* Cs₂ZnSi₄ (Fddd): r2SCAN magnetic moment 0.0 μ_B/atom
* Ba₂AgIn₃ (Cm): r2SCAN C46 6.2 GPa
* Hf₂₇Zr₂₆RuN₅₄ (P1̄): r2SCAN ΔE_f -1.9 eV/atom
* PdGeS3 (C2/m), S vacancy, site 4i at 0.42 0 0.71, in the growth that favours it most: r²SCAN+rVV10 with HSE06 band edges E_form (E_F at midgap) 1.47 eV
* NaScCl₄ (Pbcn): r²SCAN+rVV10 rms vibrational amplitude of Na in the a direction at 298 K 0.168 Å, u_rms(Na) along b at 298 K 0.149 Å, root mean square atomic displacement (Na, ∥ c, 298 K) 0.168 Å, rms vibrational amplitude of Sc in the a direction at 298 K 0.139 Å, u_rms(Sc) along b at 298 K 0.125 Å, root mean square atomic displacement (Sc, ∥ c, 298 K) 0.114 Å
* Zr2Mo3WO16 (P1): PBEsol electron band mass 1.84 m_e
* Pt₂Se₃ (C2/m): r2SCAN magnetic moment 0.0 μ_B/atom
* Pd(111)–YPO₄(100) interface: r²SCAN+rVV10 interface distance d_int 2.11 Å
* La2BiTe (Cmme): optB86b-vdW average DOS within approximately ±0.4 eV of the Fermi level 0.580 states/eV per atom
* CsYbCoS₃ (Cmcm): r²SCAN+rVV10 cesium electric field gradient (V_zz) 7.47 ×10²¹ V/m², asymmetry parameter η of the Cs EFG tensor 0.66, Cs quadrupolar coupling magnitude 0.620 MHz, position of the highest-frequency peak in the cesium NQR spectrum 0.127 MHz, cobalt electric field gradient (V_zz) -1.63 ×10²¹ V/m², asymmetry parameter η of the Co EFG tensor 0.99
* Tl₂TeBr₆ (P4/mnc): r²SCAN+rVV10 calculated SOC-corrected minimum direct gap 2.19 eV [experiment: optical gap 2.06 eV (optical)]
* AcAgOSe (P4/nmm), +1.5% biaxial strain in the (110) plane, other dimensions held: r²SCAN+D3(BJ) (remark: without LO-TO splitting) highest Γ-point phonon frequency 422 cm-1